formula  space group  method  computed band gap Eg [eV]  measured
LiClO4  Pnma  PBE+D3  5.93  -
CsK2Fe3(P2O7)2Cl  P-1  HSE  3.96  -
RbNa2SbSeS3  Cm  evGW@r2SCAN  4.69  -
MgZr4InC2  P-6m2  LDA  0.00  -
PtAu5  C2/m  r²SCAN  0.00  -
BaPdSnGe2  I4mm  r²SCAN  0.00  -
CoNiIn6  Pmn21  GGA-PBEsol  0.00  -
NbS2ICl  P-1  HSE  2.31  -
Ga5PAs2Sb2  I-4m2  optB88-vdW  0.00  -
Sc4Zr2S9  P-3c1  HSE  0.21  -
NaCeP2Se6  P21/c  HSE  2.91  -
ilmenite-type ZnSnO3  R-3  HSEsol  3.23  band gap = 3.7 eV (powder, optical absorption)